First-principles data

KBrF4 (space group I4/mcm, tetragonal), holes by r²SCAN + spin-orbit coupling (remark: The holes are so heavy that they may hop rather than move in bands, which the calculation assumes) => Seebeck coefficient at 900 K (doping 1e+18 per cm³) 852 μV/K, Seebeck coefficient at 900 K (doping 1e+19 per cm³) 653 μV/K, Seebeck coefficient at 900 K (doping 1e+20 per cm³) 454 μV/K, Seebeck coefficient at 900 K (doping 1e+21 per cm³) 252 μV/K
Cs2RbTlPd2S4 (space group Cm, monoclinic), strained +2.25% in shear between [001] and [010] by HSE => computed smallest direct gap 2.339 eV
tungstenite (WS2) (space group P6_3/mmc, hexagonal), defect pair of an O substitutional on S and a vacancy on the W sublattice by HSE => binding energy (positive if they attract) (O_S(0) + v_W(0) → O_S–v_W(0)) 0.43 eV, binding energy (positive if they attract) (O_S(0) + v_W(-1) → O_S–v_W(-1)) 0.52 eV, binding energy (positive if they attract) (O_S(0) + v_W(-2) → O_S–v_W(-2)) 0.53 eV
BaAg2AlF8 (space group P-1, triclinic) by r²SCAN shifted to the HSE06 gap => refractive index at long wavelengths 2.13, electronic permittivity 4.54, refractive index at 589 nm 1.48, birefringence at long wavelengths 1.216, birefringence at 589 nm 0.502, onset of direct absorption at 1 per μm 0.94 eV
InGaZnO4 (space group P2/m, monoclinic), defect pair of a W substitutional on In and interstitial F, atomically ordered alloy by r²SCAN => transition level above valence band (+2/+1) 1.50 eV
MgSe2O5 (space group Pbcn, orthorhombic) by r²SCAN => highest mode slope 2.9 cm-1/GPa, highest mode Gruneisen parameter 0.20, least Gruneisen parameter of modes from 50 cm-1 -0.8, bulk modulus 63 GPa
Y5In3Al (space group P6_3/mcm, hexagonal) by r²SCAN => shear modulus 35.2 GPa, Young's modulus 88.1 GPa, Poisson ratio 0.25, density 5.54 g/cm³, hydrostatic bulk modulus 58.2 GPa, universal anisotropy index 0.08
BiAuHfTe4 (space group Pmn2_1, orthorhombic) by r²SCAN+rVV10 => energy of formation -0.46 eV per atom
BaRhAs (space group P213) by r²SCAN+rVV10 => elastic constant (C11) 104 GPa, elastic constant (C12) 68.8 GPa, elastic constant (C44) 31.0 GPa
Sc4MgAgIn2 (space group R-3m) by r²SCAN => states at the Fermi level per eV per atom of its element (Sc 3d) 1.39, states at the Fermi level per eV per atom of its element (Ag 4d) 0.12, states at the Fermi level per eV per atom of its element (In 5s) 0.010, states at the Fermi level per eV per atom of its element (In 5p) 0.070
Rb (space group Im-3m) by r²SCAN+rVV10 => volume 91.5 Å³ per atom [experiment: volume 87.10 Å³/atom (5 K, diffraction)]
Ag2IrF6 (space group P4_2/mnm, tetragonal) by r²SCAN shifted to the HSE06 gap => computed onset above band gap 0.16 eV, onset of direct absorption at 10 per μm 3.13 eV, direct absorption at 589 nm 0.40 per μm, efficiency of an ideal solar cell 0.5 μm thick by direct absorption 9.4 %
C12H17NO4 (space group C2/c) by r²SCAN+rVV10 shifted to the HSE06 gap => refractive index at long wavelengths 1.65, electronic permittivity 2.72, refractive index at 589 nm 1.68, birefringence at long wavelengths 0.168, birefringence at 589 nm 0.190, Abbe number 32
MnTiVSe2S2 (space group Cm, monoclinic) by r²SCAN => shear modulus 39.1 GPa, Young's modulus 97.1 GPa, Poisson ratio 0.24, density 4.64 g/cm³, hydrostatic bulk modulus 62.1 GPa, universal anisotropy index 0.19
zincblende SiGe, defect pair of a vacancy on the Ge sublattice and interstitial H, atomically ordered alloy by HSE (remark: v_Ge–H_i(-2) can rearrange into a lower defect; v_Ge(-3) can rearrange into a lower defect) => binding energy (positive if they attract) (Fermi level at the conduction band's bottom) 1.52 eV
SrAlGeH (space group P3m1, trigonal) by r²SCAN (remark: signs depend on the cell's orientation) => ions' part of the Pockels coefficient (r33) 0.83 pm/V, ions' part of the Pockels coefficient (r51) 0.82 pm/V, ions' part of the Pockels coefficient (r13) 0.75 pm/V, ions' part of the Pockels coefficient (r22) 0.61 pm/V
Cr5Al8 (space group R3m) by r²SCAN => log moment slope with log volume 1.56, hydrostatic bulk modulus 90.9 GPa
B2 ZrRu (space group Pm-3m) by r²SCAN => highest mode slope 2.2 cm-1/GPa, highest mode Gruneisen parameter 2.23, least Gruneisen parameter of modes from 50 cm-1 2.23, bulk modulus 191 GPa
Na2UO2(BO3) (space group Cmcm) by HSE => electronic permittivity 2.99, refractive index 1.73, birefringence 0.016, reflectance below the gap 0.071, electronic polarisability 10.9 Å³ per formula unit
La6RhIr2Au (space group R3, rhombohedral) by r²SCAN => permittivity at 633 nm (ε1) 0.40, permittivity at 633 nm (ε2) 13
Ca3ScAlSb4 (space group Pbam) by r²SCAN => energy of formation -0.94 eV per atom
Mg6Pt2Sn (space group Immm, orthorhombic) by r²SCAN => width of hyperbolic range 0.00 eV, mean interband ε2 from 800 to 2500 nm 63
NiPt12Zn3 (space group P4/mmm, tetragonal) by r²SCAN => volume 14.7 Å³ per atom
Li3PrSb2 (space group P-3m1, trigonal) by r²SCAN + spin-orbit coupling (remark: The undoped crystal's own electrons and holes change the coefficient by 10 μV/K or more up to 10¹⁹ per cm³ at 300 K, up to 10²⁰ at 600 K and up to 10²⁰ at 900 K, and the second set's often at heavier doping and lower temperature too. Those values, of which some even have their sign reversed, hang on the overlap, and on giving electrons and holes the same relaxation time. r2SCAN can close a real gap. In the DFT code and without spin-orbit coupling, HSE06 gives these bands a gap of 0.07 eV) => undoped Seebeck coefficient (300 K) -39 μV/K, undoped Seebeck coefficient (600 K) -36 μV/K, undoped Seebeck coefficient (900 K) -31 μV/K